Formula  Symmetry  Case  Theory  Remark  Result  experimental value
Ba$_3$Fe$_2$O$_6$  P2$_1$/c, no. 14  -  r²SCAN  -  compression modulus 58 GPa  -
HgIrBr$_6$  C2/m, no. 12  -  r2SCAN+rVV10  -  worst-axis resistivity scaling figure of merit ρ$_0$ × λ 807 ×10⁻¹⁶ Ω m²  -
(110)-oriented SrAg$_3$Ga$_2$ surface  C2/m, no. 12  12.4 Å film  r²SCAN  -  work function Φ 3.26 eV  -
alpha-aluminum(III) oxide  R$\bar{3}$c, no. 167  complex formed by an O-site vacancy and Mg incorporated on the Al sublattice  HSE  -  (0/+) defect level above the top of the valence band 3.91 eV; (0/+) defect level below the bottom of the conduction band 4.19 eV; (-/0) defect level above the top of the valence band 4.65 eV; (-/0) defect level below the bottom of the conduction band 3.46 eV  -
(001)-oriented CrAg$_8$ surface  I4/mmm, no. 139  8.1 Å film  LDA  -  work function Φ 4.56 eV  -
K$_3$NpCl$_6$  R$\bar{3}$, no. 148  -  r2SCAN+rVV10  -  site-resolved magnetic moment (Np) 3.69 μ_B  -
PbNbO$_3$  Pm$\bar{3}$m, no. 221  In incorporated on the Pb sublattice, 25% In  r²SCAN  -  unit-cell edge length a 4.053 Å; mean distance between the dopant and its 12 nearest neighbours 2.912 Å; change in average atomic volume -0.401 %  -
CsYAgTe$_3$  Cmcm, no. 63  -  r²SCAN  -  lowest of the three principal plasma energies 0.28 eV; second-largest principal plasma energy ħω_p as a fraction of the largest 0.87; solar absorptance α$_s$ (flat surface) 72 %; Q$_{LSP}$ (−ε′/ε″) at 1550 nm 0.69; optical reflectivity at a wavelength of 1550 nm 57 %; difference in %R between polarizations (λ = 1550 nm) 57 points  -
Pd6InSn  P4/mmm  -  r²SCAN  -  worst-axis resistivity scaling figure of merit ρ$_0$ × λ 13.6 ×10⁻¹⁶ Ω m²  -
MoSBr  F-43m  -  HSE  -  computed E$_{gap}$ 1.79 eV  -
TlSrNpBr$_6$  P$\bar{3}$1c, no. 163  -  r2SCAN+U  -  electric field gradient V$_{zz}$ at Br -7.82 ×10²¹ V/m²; Br quadrupolar asymmetry parameter η$_Q$ 0.73; absolute value of the nuclear quadrupole coupling constant of bromine 58.4 MHz; highest NQR transition frequency for Br 31.7 MHz  -
NaAm$_3$TaO$_6$  R$\bar{3}$c, no. 167  -  r²SCAN  -  O 2p orbital occupancy per atom 4.8; barycentre of the filled part of the O 2p band referenced to the valence band edge E$_v$ -5.50 eV  -
Li5ReN4  Pmmn  -  r²SCAN  -  shortest Re–N distance 1.81 Å; shortest Li–N distance 2.04 Å  -
Zr$_2$Ag$_3$In$_3$  Pmmm, no. 47  -  r²SCAN  metallic, and in good metals electrons carry most of the heat  Pugh's ductility index (B/G) 3.06; v$_l$ 4.02 km/s; transverse elastic wave velocity v$_t$ 1.92 km/s; v$_m$ 2.15 km/s; Debye temperature 235 K; minimum lattice thermal conductivity 0.58 W/mK  -
K$_2$Mg$_2$SbP  P4mm, no. 99  -  r2SCAN + spin-orbit coupling  -  valence-band spin splitting 0.00 meV; conduction-electron spin splitting 0.00 meV; conduction band spin splitting parameter α$_c$ 0.12 eV Å  -
orthorhombic Ca$_2$Sn (100) on a hexagonal ZnO (10$\bar{1}$0) substrate  -  -  r2SCAN+rVV10 with HSE06 band edges  -  valence band lineup (film measured from the substrate) 2.82 eV; conduction band lineup (film measured from the substrate) 0.676 eV  -
KHgRuBr$_6$  P312, no. 149  -  r2SCAN+rVV10  -  mean Ru spin magnetic moment including the spin polarization it induces 1 μ_B  -
Ru$_2$Ir$_9$Co  P4/mmm, no. 123  -2.4% biaxial strain in the (001) plane  PBEsol+SOC  doubtful  largest local magnetic moment (spin contribution) 0.414 μ_B  -
LuNiSi$_3$  Cmmm, no. 65  -  vdW-DF-cx  -  volume 15.6 Å^3/atom  -
SrRu2O6  P-31m  -4.5% biaxial strain in the (0001) plane, other dimensions held  MGGAC  -  computed E$_{gap}$ 0.00 eV  unstrained SrRu2O6 (P-31m): band gap = 0.4 eV (single crystal, 10 K, Ru L3 RIXS)
HfCrAs  P$\bar{6}$2m, no. 189  -  r²SCAN  -  magnetisation μ$_{0M}$ 0.60 T; degree of spin polarisation at the Fermi energy 63 %  -
PdHf$_2$O$_5$  P2$_1$2$_1$2$_1$, no. 19  -  r²SCAN  -  volume 14.2 Å^3/atom  -
Ta$_3$Co$_3$N  Fd$\bar{3}$m, no. 227  -  r²SCAN  -  shear modulus 95.2 GPa; Young's modulus E 253 GPa; transverse contraction ratio 0.33; D$_{calc}$ 13.7 g/cm³; bulk modulus 244 GPa; elastic anisotropy index Aᵁ 0.27  -
(114)-oriented In$_5$Bi$_3$ surface  I4/mcm, no. 140  -  LDA  -  work function Φ 4.30 eV  -